Lu3Pd3SbAs2 in P-62m; PBEsol, quasi-harmonic to first order, at constant pressure, with the electrons' part, if any; heat capacity at constant pressure at 300 K by PBEsol 223.2 J/(mol K)
NeCs2PdI6 in Fm-3m, element: Cs; PBEsol, harmonic; ratio of upper to lower edge frequency of the lowest phonon band gap (PBEsol, 1 if no gap) 1.17; ZPE (PBEsol) 14.4 meV atom⁻¹; phonon entropy at 298 K calculated with the PBEsol functional 572 J/(mol K); PBEsol harmonic phonon heat capacity C_V at 298 K 245 J/(mol K); mean vibration frequency ⟨ω⟩ of cesium atoms with the PBEsol functional 36 cm^-1; one-dimensional root mean square displacement of cesium atoms at 298 K (PBEsol) 0.244 Å
Lu2ZnZrO6 in Cmc21; PBEsol, quasi-harmonic to first order, at constant pressure, with the electrons' part, if any; heat capacity at constant pressure at 300 K by PBEsol 201 J/(mol K)
Li2AuIn in F-43m; DFT-PBEsol; softest optical mode frequency at q = 0 (negative if unstable) 119.5 cm^-1; average linear thermal expansion coefficient at 300 K 20.34 ppm/K; Grüneisen constant γ at 300 K 1.688; C_p(300 K) 94.56 J/(mol K); S_298.15 137.52 J/(mol K)
RbCu2As4 in Cmce, element: Rb; PBEsol, harmonic; ratio of upper to lower edge frequency of the lowest phonon band gap (PBEsol, 1 if no gap) 1.05; ZPE (PBEsol) 25.9 meV atom⁻¹; phonon entropy at 298 K calculated with the PBEsol functional 275.8 J/(mol K); PBEsol harmonic phonon heat capacity C_V at 298 K 166.6 J/(mol K); mean vibration frequency ⟨ω⟩ of rubidium atoms with the PBEsol functional 64 cm^-1; one-dimensional root mean square displacement of rubidium atoms at 298 K (PBEsol) 0.163 Å
LiPt2Cu in R-3m; r²SCAN, harmonic; high-to-low edge ratio of the lowest-lying vibrational band gap at the r2SCAN level (1 if no gap opens) 1.1; vibrational zero-point energy at the r²SCAN level 34.7 meV atom⁻¹; phonon entropy at 298 K calculated with r2SCAN 132.0 J/(mol K)
half-Heusler LiMgSb in F-43m, element: Sb; PBEsol, harmonic, at constant volume; PBEsol harmonic phonon heat capacity C_V at 298 K 68.7 J/(mol K)
ZnAl2Se4 in I-4; DFT-PBEsol; average linear thermal expansion coefficient at 300 K 7.646 ppm/K; Grüneisen constant γ at 300 K 0.610; C_p(300 K) 160.37 J/(mol K); S_298.15 231.21 J/(mol K)
NaGa3P2S2 in P-4m2, element: Na; PET-MAD, harmonic, on a structure that the potential relaxed and DFT didn't; edge ratio ν_high/ν_low of the lowest-lying vibrational band gap predicted by an ML potential (1 for a gapless spectrum) 1.03; zero-point energy from a machine-learned potential 42.0 meV atom⁻¹; S_vib (298 K, MLIP) 224.0 J/(mol K); average vibrational frequency of Na from a machine-learning potential 174 cm^-1; mean force constant of Na from a machine-learned potential 47 N/m
CaGa in Cmcm; DFT-PBEsol; softest optical mode frequency at q = 0 (negative if unstable) 110.2 cm^-1; average linear thermal expansion coefficient at 300 K 14.75 ppm/K; Grüneisen constant γ at 300 K 1.039; C_p(300 K) 49.32 J/(mol K); S_298.15 77.86 J/(mol K)
ZnCdC2O6 in R-3; PET-OMAD-S (machine-learned potential); average linear thermal expansion coefficient at 300 K 9.968 ppm/K; Grüneisen constant γ at 300 K 1.240; C_p(300 K) 162.8 J/(mol K); S_298.15 181.6 J/(mol K)
PtBi2 in P-3m1; PBEsol with the coupling to phonons; Sommerfeld coefficient 9.20 mJ/(mol K²) [experimental value: PtBi2 (Pa-3): Sommerfeld coefficient 2.001 mJ/(mol K²) (by relaxation calorimetry, on a single crystal)]